DFT results

r²SCAN gives DyRu2Zn20 intermetallic (space group #227) an E_f of -0.21 eV/atom.
r²SCAN predicts that FeRuRh2Ir4 intermetallic (space group #123) has an ωp of 4.62 eV, a root-mean-square Fermi velocity of 3.36 ×10⁵ m/s, an interconnect figure of merit ρλ of 8.67 ×10⁻¹⁶ Ω m², a plasma frequency along the direction where it is lowest of 4.13 eV, a largest principal plasma frequency of 4.85 eV and a resistivity scaling figure of merit ρλ for the best axis of 8.08 ×10⁻¹⁶ Ω m².
SevenNet-l3i5 (machine-learned potential) predicts that calcium hexafluoroplumbate(IV) (space group #225) (at 2 GPa) has a mean atomic volume of 19.9 Å^3/atom.
r²SCAN gives PuPt (space group Cmcm) a calculated band-gap energy (incl. SOC) of 0.00 eV.
GGA-PBEsol gives Na3C6S (space group Immm) a mean atomic volume of 12.7 Å^3/atom.
GGA-PBEsol gives chalcopyrite zinc germanium diphosphide (space group #122) (-1.5% (110) biaxial strain) a mean atomic volume of 19.3 Å^3/atom. Experimentally, unstrained ZnGeP2 (I-42d) has a volume of 20.05 Å³/atom (diffraction).
r²SCAN predicts that Sc6BiSe2S3 (space group #12) has an ωp of 3.09 eV, a root-mean-square Fermi velocity of 4.30 ×10⁵ m/s, an interconnect figure of merit ρλ of 24.0 ×10⁻¹⁶ Ω m², a plasma frequency along the direction where it is lowest of 2.27 eV, a largest principal plasma frequency of 3.59 eV and a resistivity scaling figure of merit ρλ for the best axis of 19.1 ×10⁻¹⁶ Ω m².
r2SCAN + spin-orbit coupling predicts that CdAg2SiTe4 (space group #121) (remark: The undoped crystal's own electrons and holes change the coefficient by 10 μV/K or more up to 10¹⁸ per cm³ at 600 K and up to 10¹⁹ at 900 K, and the second set's often at heavier doping and lower temperature too. Those values, of which some even have their sign reversed, hang on the gap, and on giving electrons and holes the same relaxation time. r2SCAN usually makes a gap too narrow. HSE06 gives these bands a gap of 0.90 eV) has an intrinsic Seebeck coefficient along the a axis at room temperature of -551 μV/K, an intrinsic Seebeck coefficient along the a axis at 600 K of -312 μV/K, an intrinsic Seebeck coefficient along the a axis at 900 K of -220 μV/K, a thermopower S (undoped, c direction, 300 K) of -586 μV/K, a thermopower S (undoped, c direction, 600 K) of -283 μV/K and a thermopower S (undoped, c direction, 900 K) of -180 μV/K.
isotropic Eliashberg theory in PBEsol predicts that the barium cadmium germanide BaCd4Ge2 (space group #65) has a Tc (isotropic Migdal–Eliashberg) of 0.2 K.
PET-MAD-S 1.6 (machine-learned potential) gives rock-salt SnTe (space group Fm-3m) (-2.4% uniaxial strain along [001], other dimensions held) an energy relative to the unstrained structure of 6.395 meV atom⁻¹ and a σ (uniaxial, tension positive) of -2.744 GPa.
HSE06 + spin-orbit coupling gives electron carriers in CdAg2SiSe3S (space group #8) a maximum S²σ/τ at room temperature of 1.6 ×10¹⁰ W/(m K² s), a maximum S²σ/τ at 600 K of 4.5 ×10¹⁰ W/(m K² s) and a maximum S²σ/τ at 900 K of 8.0 ×10¹⁰ W/(m K² s).
r²SCAN predicts that rubidium hexafluorophosphate (space group #166) has a density-of-states mass of conduction electrons of 0.59 m₀, a conduction band effective density of states Nc at room temperature of 1.1e+19 cm^-3, an energy difference between the first and second conduction bands of 2.67 eV, an effective mass of a hole (m*h) of 8.9 m₀, a valence band DOS mass of 17 m₀ and an effective density of states for holes at room temperature of 1.7e+21 cm^-3.
rMS-RPBEl gives an ultrathin sheet of Pb2SeTe a direction-averaged hole mass mh (harmonic mean) of 0.133 m₀.
GGA-PBEsol gives CuPtPO2 (space group #36) (remark: without LO-TO splitting) a highest phonon wavenumber at q = 0 (without LO–TO splitting) of 933 cm⁻¹.
r²SCAN predicts that CaAuZnAl2 intermetallic (space group #107) has an imaginary part of the interband dielectric function at 0.5 eV of 39, an imaginary part of the interband dielectric function at 0.75 eV of 21, an imaginary part of the interband dielectric function at 1 eV of 24, an imaginary part of the interband dielectric function at 1.25 eV of 25, an imaginary part of the interband dielectric function at 1.5 eV of 19 and an imaginary part of the interband dielectric function at 2 eV of 18.
r²SCAN predicts that the magnesium nickel iridium arsenide Mg2NiIrAs2 (space group #72) has a mean atomic volume of 16.3 Å^3/atom.
r²SCAN gives the calcium europium vanadium oxide Ca2EuV2O8 (space group #166) an average QTAIM atomic volume of Ca of 12.0 Å3, an average QTAIM atomic volume of Eu of 17.3 Å3, an average QTAIM atomic volume of V of 7.2 Å3 and an average QTAIM atomic volume of O of 14.1 Å3.
r²SCAN predicts that the strontium zinc germanide SrZnGe (space group #194) has an E_f of -0.63 eV/atom.
SevenNet-0 (machine-learned potential) predicts that the tantalum titanium niobium silicide TaTiNb4Si4 (space group #83) (+1% (001) biaxial strain) (remark: without LO-TO splitting) has a highest phonon wavenumber at q = 0 (without LO–TO splitting) of 381 cm⁻¹.
r²SCAN gives gamma-TiCu (space group P4/nmm) a ħω_ph at 50% of cumulative ρ(77 K) of 16 meV.
r2SCAN+U gives the magnesium manganese oxide Mg3Mn2O8 (space group #64) (evaluated at temperature T = 600 K) a lattice thermal conductivity along the a axis within a single 100 nm grain of 3.8 W/(m·K), a b-axis κph within one 100 nm crystallite of 3.1 W/(m·K) and a lattice thermal conductivity κL of an individual 100 nm crystallite along the c axis of 3.8 W/(m·K).
r2SCAN+U predicts that NiPtB2O6 (space group #148) has an effective density of states for holes at room temperature of 5.2e+20 cm^-3, an energy offset ΔE to the next same-spin valence band of 0.23 eV and an energy spacing ΔE between the α- and β-spin valence-band tops of 0.01 eV.
r²SCAN gives the strontium rhodium platinum germanide Sr2RhPt3Ge4 (space group #115) a number of 4d electrons per rhodium atom in filled states of 8.5, a normalized first moment of the occupied Rh 4d projected density of states about EF of -2.70 eV, a number of 5d electrons per platinum atom in filled states of 9.0, a normalized first moment of the occupied Pt 5d projected density of states about EF of -3.91 eV, a number of 4s electrons per germanium atom in filled states of 1.5 and a normalized first moment of the occupied Ge 4s projected density of states about EF of -9.03 eV.
GGA-PBEsol gives HfMn3Zn8 intermetallic (space group #156) a mean atomic volume of 14.0 Å^3/atom.